Calculated properties

compound; space group; system; functional; remark; compression modulus [GPa]; observed
GaSb; -; (001) biaxial strain, ε = -2.4%; DFT-PBEsol; -; 59; unstrained GaSb (F-43m): bulk modulus 56.2 GPa (300 K, from elastic constants)
V₃BaS₆I₂; P321, no. 150; -; r2SCAN+rVV10; -; 24; -
Zn₄Pd₄La₃; Immm, no. 71; -; DFT-PBE; -; 79; -
antifluorite Na₂Se; Fm3̄m, no. 225; (110) biaxial strain, ε = +2%; DFT-PBEsol; -; 22; -
YSeH; P-6m2; +2.4% uniaxial strain along [11-20]; DFT-PBEsol; -; 85; -
Nb₅Ba₂O₉; P4/mmm, no. 123; -; DFT-r2SCAN; -; 194; -
Ca₆As₂PI₃; C2/m, no. 12; -; DFT-PBEsol; -; 35; -
Al₂IrTi; I4̄m2, no. 119; -; SevenNet-0 (machine-learned potential); -; 171; -
Cu₂S; C2/c, no. 15; -; DFT-r2SCAN; -; 55; -
Ti₃HfH₈; I4/mmm, no. 139; -; PET-OMAD-S (machine-learned potential); doubtful: it relaxed to a cell whose proportions differ from the given one's by over 8%; 148; -
CsCl-type HgCa; -; -; PET-OMAD-S (machine-learned potential); -; 39; -
Au; -; -; DFT-PBEsol; -; 176; bulk modulus 167 GPa (fcc, ultrasonic)
Ga₁₃Nb₅; Cmmm, no. 65; -; DFT-r2SCAN; -; 138; -
La₂AsTe; P6₃/mmc, no. 194; -; DFT-r2SCAN; -; 63; -
Ni₃Lu₂La₂O₉; C2/m, no. 12; -; DFT-r2SCAN; -; 150; -
BaAuSn; P-6m2; -; DFT-r2SCAN; -; 39; -